Crystal, Space group, Functional, Volume [Å³ per atom], measured
Sc4SeBr6, "Pbam, no. 55", r2SCAN+rVV10, 28.2, -
LiN3, "C2/m, no. 12", vdW-DF-cx, 10.7, -
SnSrLi2S4, "I-42m, no. 121", r²SCAN, 22.4, "volume 21.94 Å³/atom (296 K, diffraction)"
Ga2HgBr6, "C2/c, no. 15", r2SCAN+rVV10, 32.9, -